RaBaHf2O6 (radium barium hafnium oxide) (Fm-3m); PBEsol, harmonic, at constant volume; harmonic heat capacity at 298 K by PBEsol 210 J/(mol K)
ilmenite-type MgGeO3 (R-3); PBEsol; lowest optical phonon at the zone centre (negative if imaginary) 197.3 cm⁻¹; mean linear thermal expansion coefficient at 300 K 7.492 10⁻⁶/K; thermal expansion coefficient across the c axis at 300 K 6.678 10⁻⁶/K; thermal expansion coefficient along the c axis at 300 K 9.121 10⁻⁶/K; mean Grüneisen parameter at 300 K 1.300; heat capacity at constant pressure at 300 K 90.30 J/(mol K); vs measured: linear thermal expansion coefficient = 7.77 10⁻⁶/K (333 K, X-ray powder diffraction), linear thermal expansion coefficient = 6.84 10⁻⁶/K (in the basal plane, 315 K, X-ray powder diffraction)
RaPb2F6 (radium lead fluoride) (Immm); r2SCAN, harmonic; ratio of the lowest phonon gap's upper edge to its lower (1 if there is no gap) by r2SCAN 1.17; zero-point energy by r2SCAN 28.6 meV per atom; vibrational entropy at 298 K by r2SCAN 339.3 J/(mol K)
YLuCo6B4 (yttrium lutetium cobalt boride) (P6/mmm); PBEsol; mean linear thermal expansion coefficient at 300 K 7.501 10⁻⁶/K; mean Grüneisen parameter at 300 K 1.554; heat capacity at constant pressure at 300 K 253.1 J/(mol K); entropy at 298.15 K 269.8 J/(mol K)
CaAl intermetallic (Pm-3m); a learned potential, harmonic, on a structure that the potential relaxed and DFT didn't; ratio of the lowest phonon gap's upper edge to its lower (1 if there is no gap) by a learned potential 1; zero-point energy by a learned potential 31.3 meV per atom; vibrational entropy at 298 K by a learned potential 65.8 J/(mol K)
LiCu2Zn2Ga intermetallic (P-3m1); PET-OMAD, quasi-harmonic to first order, at constant pressure, on a structure that the potential relaxed and DFT didn't; heat capacity at constant pressure at 300 K by a learned potential 145.8 J/(mol K)
ordered Hf0.75Ti0.25NiSn (P-43m); PBEsol; mean linear thermal expansion coefficient at 300 K 8.093 10⁻⁶/K; mean Grüneisen parameter at 300 K 1.564; heat capacity at constant pressure at 300 K 71.13 J/(mol K); entropy at 298.15 K 96.15 J/(mol K)
K2NiF5 (potassium nickel fluoride) (P4/mmm); PET-OMat, harmonic (on a structure that the potential relaxed and DFT didn't); ratio of the lowest phonon gap's upper edge to its lower (1 if there is no gap) by a learned potential 1.04; zero-point energy by a learned potential 43.2 meV per atom; vibrational entropy at 298 K by a learned potential 243.2 J/(mol K); harmonic heat capacity at 298 K by a learned potential 174.4 J/(mol K)
NbMo3 (Cmmm); PBEsol; lowest optical phonon at the zone centre (negative if imaginary) 108.9 cm⁻¹; mean linear thermal expansion coefficient at 300 K 5.117 10⁻⁶/K; mean Grüneisen parameter at 300 K 1.590; heat capacity at constant pressure at 300 K 94.64 J/(mol K); entropy at 298.15 K 114.16 J/(mol K)
rock-salt TiC (Fm-3m); PBEsol; mean linear thermal expansion coefficient at 300 K 5.527 10⁻⁶/K; mean Grüneisen parameter at 300 K 1.568; heat capacity at constant pressure at 300 K 34.10 J/(mol K); entropy at 298.15 K 23.72 J/(mol K); vs measured: linear thermal expansion coefficient = 7.4 10⁻⁶/K (mean value), heat capacity = 33.8 J/(mol K) (NaCl type), standard entropy = 5.79 cal/(mol K) (S(298.15 K) - S(0 K))
ScAl2N3 (scandium aluminum nitride) (I-4m2); PBEsol; lowest optical phonon at the zone centre (negative if imaginary) 206.8 cm⁻¹; mean electronic relative permittivity 5.564; mean linear thermal expansion coefficient at 300 K 3.247 10⁻⁶/K; mean Grüneisen parameter at 300 K 0.738; heat capacity at constant pressure at 300 K 100.14 J/(mol K); entropy at 298.15 K 75.96 J/(mol K)
AgBe3AlO5 (silver beryllium aluminum oxide) (R3m); PET-OMAD, quasi-harmonic to first order, at constant pressure (on a structure that the potential relaxed and DFT didn't); heat capacity at constant pressure at 300 K by a learned potential 157 J/(mol K)